Simulation summary

1. K2NaHgF6 (P21/c): r²SCAN formation energy relative to the convex hull 0.0 meV atom⁻¹, atomisation energy per atom 3.19 eV atom⁻¹, calculated density 4.29 g cm⁻³, DFT+SOC formation energy -2.348 eV atom⁻¹
2. NiPdSn2 (P-3m1, trigonal), double counting: fixed, bands: r2scan, kelvin: 600: r²SCAN+DMFT at 600 K with a fixed double counting magnetic-ion contribution to the states at the poorer edge of the DMFT gap (0 if there is no gap or a wide band sets it) 0.00 %
3. W7Co6 (R-3m): r²SCAN colour parameter L* 81, colour parameter a* 1, CIELAB yellow-blue coordinate b* 1, C* (CIELAB color) 2
4. C7H7NO3S (P-1, triclinic): r²SCAN+rVV10 VB1–VB2 splitting 0.19 eV
5. Tl2PbOsO6 (R-3, rhombohedral): r²SCAN shifted to the HSE06 gap + SOC calculated absorption onset energy minus bandgap 0.37 eV, absorption threshold for vertical transitions at α = 10 μm⁻¹ 1.18 eV, direct-transition absorption coefficient α(589 nm) 53 per μm, ideal PCE at 0.5 μm absorber thickness (direct transitions only) 9.8 %
6. BaPdSn (P21/c, monoclinic), (010) slab, top layer Pd, then BaSn: r²SCAN outward relaxation of surface Pd atoms relative to the slab center -0.28 Å
7. wurtz-stannite Cu2CdSiS4: a calculation of effective masses (r²SCAN on HSE06+D3's structure, without spin-orbit coupling) abs(Ec↑ − Ec↓) 0.00 eV, CB to CB+1 separation ΔE at the CBM k-point 0.69 eV, smallest separation ΔE_min to the next band for near-edge hole states 0.10 eV, mh* along the lightest direction 0.58 m_0, hole effective mass in the heaviest direction 2.56 m_0, absolute VBM offset between spin channels 0.00 eV
8. K2AgSbS4 (Pnn2): r²SCAN+rVV10 effective mass of electrons 0.53 m_0
9. ZrRhIr2 (P4/mmm): r²SCAN Drude plasma energy ħΩ_p 6.16 eV, rms band velocity at the Fermi level 5.84 ×10⁵ m/s, ρ·λ 8.08 ×10⁻¹⁶ Ω m², minimum plasma energy ħω_p 5.74 eV, ωp,max 6.36 eV, ρ × λ (best axis) 7.61 ×10⁻¹⁶ Ω m²
10. L12 scandium trialuminide, at T = 300 K: r²SCAN (remark: metallic, and in good metals electrons carry most of the heat; the lattice part leaves out scattering by electrons, so may be too high) Wiedemann–Franz electronic thermal conductivity at 300 K 120 W/m·K, phonon thermal conductivity (κph) 34 W/m·K, phonon thermal conductivity of the isotopically pure crystal 34 W/m·K, lattice thermal conductivity of a polycrystal with 100 nm grains 23 W/m·K, lattice thermal diffusivity αL 16 mm²/s, constant-volume heat capacity 2.15 MJ/(m³ K), anharmonic phonon linewidth as a percentage of phonon frequency (weighted by heat capacity) 0.36
11. VW4Si10 (I4/mmm, tetragonal): r²SCAN density of states at the Fermi energy 0.18 per eV per atom
12. Y4AgZn3 (R-3m, rhombohedral): r²SCAN interband ε2 at 0.5 eV 41, interband ε2 at 0.75 eV 18, interband ε2 at 1 eV 15, interband ε2 at 1.25 eV 15, interband ε2 at 1.5 eV 16, interband ε2 at 2 eV 14
13. Ba2Pd5Pt5 (Pmmm, orthorhombic): r²SCAN average Bader charge of Ba 1.34 e, average Bader charge of Pd -0.13 e, average Bader charge of Pt -0.41 e
14. FeCrO3 (R-3, rhombohedral), at T = 300 K: r²SCAN+U a-axis phonon thermal conductivity κph 17 W/m·K, b-axis lattice thermal conductivity 17 W/m·K, κ_lat (c axis) 16 W/m·K
15. thallium bismuth sulfide (R-3m, rhombohedral), thallium self-interstitial, in the growth environment that most promotes this defect: r²SCAN+rVV10 with HSE06 band edges formation energy in the +1 charge state with the Fermi level at the valence band maximum 0.97 eV, formation energy in the 0 charge state with the Fermi level at the valence band maximum 1.81 eV
16. MgInVCl6 (C2, monoclinic): r²SCAN+U+rVV10 n-type DOS effective mass 1.9 m_0, 300 K effective density of conduction-band states NC 6.6e+19 cm^-3, energy of the next same-spin conduction band above the lowest conduction band 1.43 eV, energy separation to the opposite-spin conduction band minimum 1.32 eV, mh* 0.79 m_0, density of states effective mass of holes 0.65 m_0
17. B5PAsSb3 (R3m, rhombohedral): PBEsol (remark: without LO-TO splitting) highest phonon wavenumber at q = 0 (without LO–TO splitting) 753 cm⁻¹
18. Sc2Ta2N (P4/nmm, tetragonal): r²SCAN (remark: the magnetic order is undecided) net magnetic moment μ 0.05 μB/atom
19. Mo3Mn (P4/nmm, tetragonal), (001) slab: r²SCAN work function Φ 3.80 eV
20. zinc silicate-II, uniaxial strain ε = -1% along [001]: PET-MAD-S 1.6 (machine-learned potential) atomic volume 11.3 Å3/atom; vs lab value: unstrained Zn2SiO4 (R-3): volume = 12.46 Å³/atom (diffraction)
21. SrPt5P2 (Immm, orthorhombic): r²SCAN Fermi-level DOS projected onto Sr 4d orbitals (per eV per Sr atom) 0.27, Fermi-level DOS projected onto Pt 5d orbitals (per eV per Pt atom) 0.58, Fermi-level DOS projected onto P 3p orbitals (per eV per P atom) 0.52
22. ScGaO3 (R-3, rhombohedral): GW (G0W0@r²SCAN) calculated band gap Eg 6.81 eV
23. Ba3InN (C2/m, monoclinic): r²SCAN+rVV10 Ba–N nearest-neighbor distance 2.65 Å, Ba–In nearest-neighbor distance 3.82 Å
24. KSmF4 (Pnma, orthorhombic): r²SCAN B/G ratio 2.09, longitudinal acoustic velocity 4.74 km/s, transverse speed of sound 2.56 km/s, Debye velocity 2.86 km/s, Debye temperature θD 349 K, amorphous limit of the lattice thermal conductivity 0.92 W/m·K